Calculations on the (111) surface of RuCa2H6 (space group Fm-3m) (d_slab = 12.3 Å) with GW (G₀W₀@r²SCAN) yield a calculated band gap of 4.1 eV.
Calculations on electrons in Cu2InAlTe4 (space group I-42m) with r²SCAN + spin-orbit coupling (remark: The undoped crystal's own electrons and holes change the coefficient by 10 μV/K or more up to 10¹⁸ per cm³ at 600 K and up to 10¹⁹ at 900 K, and the second set's often at heavier doping and lower temperature too. Those values hang on the gap, and on giving electrons and holes the same relaxation time. r2SCAN usually makes a gap too narrow. HSE06 gives these bands a gap of 1.00 eV) yield a highest power factor over relaxation time (300 K) of 4.9 ×10¹⁰ W/(m K² s), a highest power factor over relaxation time (600 K) of 14 ×10¹⁰ W/(m K² s) and a highest power factor over relaxation time (900 K) of 29 ×10¹⁰ W/(m K² s).
With r²SCAN, we obtain for Ga3LaCaOS6 (space group P2_1) an elastic constant (C44) of 30.8 GPa, an elastic constant (C55) of 27.5 GPa, an elastic constant (C66) of 27.8 GPa, an elastic constant (C15) of 3.5 GPa, an elastic constant (C25) of 0.9 GPa and an elastic constant (C35) of 2.1 GPa.
Calculations on ZnSr2O3 (space group Pnma) with r²SCAN yield an electron Frohlich coupling of 1.72, an electron polaron binding of 102 meV, an electron polaron mass of 0.48 m_e and a mean longitudinal polar phonon of 58 meV.
With r²SCAN, we obtain for GaFe14Si (space group P4/mmm) a magnetisation of 2.25 T and a spin polarisation at Fermi level of -37 %.
With r²SCAN, we obtain for YSiO (space group R-3m) a bulk over shear modulus of 1.61, a longitudinal sound speed of 6.96 km/s, a transverse sound speed of 4.06 km/s, a mean sound speed of 4.50 km/s, a Debye temperature of 519 K and a minimum lattice thermal conductivity of 1.3 W/(m K).
Calculations on CaMg2I6 (space group C2/m) with r²SCAN+rVV10 yield an energy above hull of 11 meV/atom, a cohesive energy of 3.04 eV/atom, a density of 4.31 g/cm³ and a formation energy with spin-orbit coupling of -1.401 eV/atom.
With r²SCAN+U, we obtain for CeCrP2O8 (space group P-3) an electron density of states mass of 46 m_e, an effective density of conduction states at 300 K of 7.9e+21 per cm³, a distance to the next conduction band of its spin of 0.03 eV, a distance to the conduction bottom of the other spin of 0.73 eV, a hole density of states mass of 33 m_e and an effective density of valence states at 300 K of 4.7e+21 per cm³.
Calculations on Zn2CdMgTe4 (space group Amm2) with GGA-PBEsol (remark: doubtful) yield a mean electronic relative permittivity of 8.086 and a long-wavelength refractive index (mean over directions) of 2.844.
Calculations on InZrSc2 (space group Pmm2) with r²SCAN yield a formation energy of -0.3 eV/atom.
Calculations on CoNiIrGa (space group F-43m) with r²SCAN yield a formation energy of -0.2 eV/atom.
Calculations on CuAg5F8 (space group I-4) with r²SCAN and HSE06 yield an elastic constant (C16) of -4.6 GPa.
Calculations on CoSc2 (space group I4/mcm) with r²SCAN yield a states at the Fermi level per eV per atom of its element (Sc 3d) of 1.09 and a states at the Fermi level per eV per atom of its element (Co 3d) of 0.27.
With GGA-PBEsol, we obtain for ZnAuTi4C2 (space group P-6m2) a lowest optical phonon at the zone centre (negative if imaginary) of 59.61 cm⁻¹, a resistivity from phonons at 300 K (in the basal plane) of 34.67 μΩ cm, a resistivity from phonons at 300 K (along c) of 111.7 μΩ cm, an electron-phonon coupling constant λ of 0.471 and an electrons' mean free path at 300 K of 3.958 nm.
Calculations on Al4Sc5Y (space group P4/mmm) with r²SCAN yield a magnetic moment of 0.1 μB/atom.
With r²SCAN+rVV10 with HSE06 band edges, we obtain for YScO3(100) on a Cu3VSe4(110) substrate a valence offset (film less substrate) of -2.08 eV and a conduction offset (film less substrate) of 2.53 eV.
Calculations on InN(10-10) deposited on CaCd2Sb2(10-11) with r²SCAN+rVV10 yield a work of separation of 1.11 J/m², a shortest distance across of 2.15 Å and an interface dipole of 0.68 eV.
Calculations on Ni12BaB6 (space group R-3m) with r²SCAN yield a nearest neighbours (Ni–B) of 2.02 Å and a nearest neighbours (Ba–Ni) of 3.17 Å.
With r²SCAN, we obtain for HfMn7Co16Si8 (space group Fm-3m) a volume of 11 Å³/atom.
With r²SCAN, we obtain for ruthenium monoboride (space group P6_3/mmc) a volume of 10 Å³/atom.
Calculations on calcium magnesium silicide (space group Pnma) with GGA-PBE yield a volume of 23 Å³/atom. As measured, CaMgSi (Pnma) has a volume of 22.68 Å³/atom (100 K, diffraction).
With r²SCAN, we obtain for praseodymium(III) formate (space group R3m) a hole mass (along c) of 0.80 m_e.
With HSE, we obtain for Fe2Ba4S4I5 (space group I4/m) an electronic permittivity of 4.88, a refractive index of 2.21, a birefringence of 0.271, a reflectance below the gap of 0.142 and an electronic polarisability of 65.5 Å³ per formula unit.
Calculations on Ca4RbP2As (space group P4/mmm) with GGA-PBEsol (remark: doubtful) yield a mean electronic relative permittivity of 6.065 and a long-wavelength refractive index (mean over directions) of 2.463.
Calculations on GaCo3Mg2 (space group P6_3/mmc) with GGA-PBEsol (remark: without LO-TO splitting) yield a highest zone-center phonon of 328 cm-1.
Calculations on non-crystalline SiO2–Na2O–BaO (73 mol% SiO2, 12.4 mol% Na2O, 14.6 mol% BaO) with r²SCAN+rVV10 (remark: a learned potential made the glass) yield a mean Born charge (Ba) of 2.54 e, a mean Born charge (Na) of 1.08 e, a mean Born charge (O) of -1.66 e and a mean Born charge (Si) of 3.06 e.
Calculations on MnP-type molybdenum monoarsenide (space group Pnma) (-2% isotropic strain within the (001) plane) with r²SCAN yield a density of states within about 0.2 eV of the Fermi level of 0.522 states/eV per atom, an energy relative to the unstrained cell of 10.51 meV/atom and a mean in-plane stress, positive in tension of -5.486 GPa.
With r²SCAN, we obtain for Hf3FePt12 (space group P4/mmm) a calculated band gap with spin-orbit coupling of 0.00 eV.
Calculations on TiTl2RbBr6 (space group P-1) with HSE yield a calculated band gap of 2.4 eV.
With r²SCAN, we obtain for VAlSrO5 (space group C2/c) a volume of 12 Å³/atom.
With r²SCAN+rVV10, we obtain for Co2CuSe3 (space group P-3m1) a volume of 17 Å³/atom.
With r²SCAN+rVV10 with HSE06 band edges, we obtain for interstitial Mg in BaMg2Sb2 (space group P-3m1) (in the growth that favours it most) (remark: further charges may be stable) a formation energy with Fermi level at valence band top (charge +2) of -0.78 eV, a formation energy with Fermi level at valence band top (charge +1) of 0.49 eV and a formation energy with Fermi level at valence band top (charge 0) of 1.84 eV.